Task: estimate the r²SCAN+rVV10 with HSE06 band edges result for N at the Te position in NiAs-type MgTe (space group P6₃/mmc) (remark: further charges may be stable).
Answer: (0/1-) acceptor level above the valence band 0.28 eV and (0/1-) acceptor level below the conduction band 1.23 eV

Q: What does DFT (r2SCAN) give for NbLiSeS (space group P3̄m1)?
A: The V_zz(S) is -2.64 ×10²¹ V/m², the η of the EFG at S is 0.00, the abs(C_Q) for S is 4.42 MHz and the highest ν_NQR(S) is 2.21 MHz.

Task: estimate the r²SCAN+U result for V₄MnO₁₂ (space group C2).
Answer: stiffness coefficient c46 2.9 GPa

Task: estimate the DFT (r2SCAN) result for HfMnRh6 (space group P4/mmm).
Answer: Mn spin moment magnitude (with SOC) 3.82 μ_B

Task: estimate the HSE06+SOC result for hole transport in ZnCaGe (space group P6₃/mmc).
Answer: Seebeck coefficient at 300 K and a carrier concentration of 1e+18 cm⁻³ -32 uV/K, Seebeck coefficient at 300 K and a carrier concentration of 1e+19 cm⁻³ -26 uV/K and Seebeck coefficient at 300 K and a carrier concentration of 1e+20 cm⁻³ 34 uV/K

Task: estimate the DFT (r2SCAN) result for CaPdZn2 (space group Cmcm).
Answer: closest Pd–Zn contact distance 2.63 Å and closest Ca–Pd contact distance 2.87 Å

Task: estimate the r²SCANh result for CaTl₂Te₂ (space group R3̄m).
Answer: computed electronic band gap 1.34 eV

Task: estimate the rev-vdW-DF2 result for TiZrHfS₃Se₃ (space group R3).
Answer: average volume per atom 22.5 Å³/atom

Task: estimate the DFT (r2SCAN) result for Dy₃WO₉B (space group P6₃).
Answer: phonon frequency ω of the mode with the highest Raman intensity 843 cm^-1, percent of the area under the Raman spectrum due to the strongest band 25, Raman efficiency (strongest line) 120 ×10⁻⁹ per cm per sr, sum of the scattering efficiencies of all Raman lines 490 ×10⁻⁹ per cm per sr and average electronic contribution to the dielectric constant 4.12

Task: estimate the r²SCAN+rVV10 result for C6H18FeHgN4Sb2Se5 (space group P-1).
Answer: average volume per atom 12.4 Å³/atom
As measured, C6H18FeHgN4Sb2Se5 (P-1) has a volume of 12.63 Å³/atom (296 K, diffraction).

Q: What does DFT (r2SCAN) give for CoHf on amorphous SiO2 (remark: a learned potential made the glass)?
A: The effective gate work function φ_m,eff is 3.691 eV, the work function Φ of the detached electrode is 3.361 eV and the rigid work of separation is 2.435 J/m².

Task: estimate the r²SCAN+rVV10 with HSE06 band edges result for a Se self-interstitial in BaSb₂Se₄ (space group P2₁/c) (remark: further charges may be stable).
Answer: zero-phonon line (ZPL) for hole capture at q = -2 0.85 eV, structural relaxation energy after a defect of charge -2 captures a hole 0.54 eV, mean phonon energy E_ph for capture of a hole by the -2 charge state 9 meV, lower-bound estimate of the Huang–Rhys parameter S for hole trapping in charge state -2 61.7 and ΔE_b (classical, nonradiative hole capture, q = -2) 0.05 eV

Q: What does DFT (r2SCAN) give for the (001) facet of CuP₂ (space group P2₁/c) (CuP-terminated, with P beneath, from the bulk band edges)?
A: The surface IP is 5.09 eV.

Task: estimate the DFT (r2SCAN) result for Ga₂PtRhLa (space group P4/nmm).
Answer: bandgap calculated with spin–orbit coupling (SOC) 0.00 eV

Task: estimate the DFT (r2SCAN) result for MnTi₆Se₂ (space group P6̄2m).
Answer: reflectivity for light of wavelength 450 nm 50 %, reflectivity for light of wavelength 550 nm 55 %, reflectivity for light of wavelength 633 nm 60 % and reflectivity for light of wavelength 650 nm 60 %

Task: estimate the DFT (r2SCAN) result for MgZrPd (space group P-62m) (remark: without LO-TO splitting).
Answer: maximum zone-center phonon frequency (no LO-TO splitting) 321 cm^-1